Calculated properties

| crystal | space group | method | vibrational entropy at 50 K [J/(mol K)] | vibrational entropy at 100 K [J/(mol K)] | vibrational entropy at 200 K [J/(mol K)] | vibrational entropy at 298 K [J/(mol K)] | vibrational entropy at 600 K [J/(mol K)] | vibrational entropy at 1000 K [J/(mol K)] | experimental value |
|---|---|---|---|---|---|---|---|---|---|
| ThNCl | P4/nmm | r2SCAN | 8.7 | 28.5 | 61.2 | 85.2 | 132.9 | 170.1 | - |
| MgBe2S3 | Cc | r2SCAN | 4.8 | 22.2 | 69.0 | 111.6 | 203.4 | 276.6 | - |
| ZnAlON | Pmc2_1 | r2SCAN | 2.8 | 14.0 | 40.0 | 64.4 | 120.8 | 168.8 | - |
| Na4SnSe4 | P-42_1c | r2SCAN+rVV10 | 49.5 | 136.8 | 265.5 | 350.1 | 503.1 | 617.4 | - |
| SrAu3Ge | P4/nmm | r2SCAN | 64.5 | 127.5 | 205.5 | 254.0 | 340.0 | 403.5 | - |
| MnAlCrO4 | Imma | r2SCAN+U | 2.8 | 16.1 | 57.4 | 100.8 | 200.9 | 285.6 | - |
| NaCoPO4 | P2_1/c | r2SCAN+U | 12.6 | 40.6 | 94.5 | 138.6 | 235.9 | 317.8 | - |
| Al2MoO6 | P42/mnm | r2SCAN | 2.7 | 17.1 | 67.5 | 120.6 | 246.6 | 353.7 | - |
| BaLaAgS3 | Pnma | r2SCAN+rVV10 | 31.2 | 84.0 | 166.2 | 220.8 | 322.8 | 398.4 | - |
| YNiGe3 | Cmmm | r2SCAN | 15.5 | 55.5 | 121.5 | 167.0 | 251.0 | 314.0 | - |
| Ba3NbP3O | Pnma | r2SCAN+rVV10 | 39.2 | 104.0 | 204.0 | 273.6 | 405.6 | 505.6 | - |
| wurtzite CdTe | - | r2SCAN+rVV10 | 21.6 | 45.4 | 76.2 | 95.4 | 129.8 | 155.2 | CdTe (F-43m): standard entropy = 100.4 J/(mol K) (298 K) |
| CsCl-type CsBr | - | r2SCAN+rVV10 | 27.8 | 57.2 | 90.2 | 109.8 | 144.6 | 170.0 | standard entropy = 113.1 J/(mol K) (298 K) |
| Cs3Mg2Cl7 | I4/mmm | r2SCAN+rVV10 | 71 | 186 | 356 | 468 | 672 | 824 | - |
| Cu2MgSiTeSe3 | Cm | r2SCAN | 40.0 | 107.2 | 211.2 | 283.2 | 416.8 | 517.6 | - |
| SrAg2SnSe2S2 | C2 | r2SCAN+rVV10 | 66.4 | 148.8 | 263.2 | 336.8 | 472.8 | 573.6 | - |
| Ba2YFeO6 | Fm-3m | r2SCAN+U | 16 | 61 | 154 | 229 | 386 | 509 | - |
| Mg2SiO4 | Cmc2_1 | r2SCAN | 2.1 | 11.2 | 47.6 | 87.5 | 184.8 | 267.4 | Mg2SiO4 (forsterite, Pnma): standard entropy = 94.11 J/(mol K) (298 K, low-temperature heat capacity) |
| CaBi(BO3)2 | R-3 | r2SCAN | 13 | 50 | 124 | 184 | 319 | 435 | - |
| Ba2InTiS5 | Cmc2_1 | r2SCAN+rVV10 | 36.0 | 106.2 | 221.4 | 301.5 | 451.8 | 565.2 | - |
| Sc2Te3 | P21/m | r2SCAN+rVV10 | 28.0 | 77.0 | 149.0 | 195.5 | 280.5 | 344.0 | - |
| SrB4S7 | Pmn2_1 | r2SCAN | 16 | 55 | 145 | 224 | 400 | 544 | - |
| Bi2SeS2 | R-3m | r2SCAN+rVV10 | 36.5 | 87.5 | 159.5 | 206.5 | 291.5 | 355.0 | - |
| CaTi2O4-type MgAl2O4 | - | r2SCAN | 1.4 | 9.8 | 44.1 | 84.0 | 181.3 | 264.6 | MgAl2O4 (spinel, Fd-3m): standard entropy = 80.57 J/(mol K) (powder, 298 K, low-temperature calorimetry) |
| Ba3MgIr2O9 | P-3m1 | r2SCAN | 24 | 92 | 231 | 344 | 576 | 760 | - |
| SnO | Pmn21 | r2SCAN+rVV10 | 8.4 | 21.0 | 41.8 | 57.6 | 89.4 | 114.2 | SnO (romarchite, P4/nmm): standard entropy = 57.17 J/(mol K) |
| Zr3N4 | R-3m | r2SCAN | 8.4 | 33.6 | 87.5 | 134.4 | 238.0 | 322.7 | - |
| Ag2MnSnS4 | Pmn21 | r2SCAN | 56.8 | 123.2 | 224.8 | 296.0 | 429.6 | 530.4 | - |
| CuV2O6 | C2/c | r2SCAN | 16.2 | 51.3 | 123.3 | 182.7 | 312.3 | 419.4 | - |
| scotlandite (PbSO3) | - | r2SCAN | 21.5 | 53.0 | 100.5 | 135.5 | 208.0 | 268.0 | - |
| Ba2Zn2SbAsF2 | P4mm | r2SCAN | 43.2 | 120.0 | 234.4 | 308.8 | 444.8 | 546.4 | - |
| Rb3Se2S | P-62m | r2SCAN+rVV10 | 60.0 | 134.4 | 226.8 | 283.8 | 387.0 | 463.2 | - |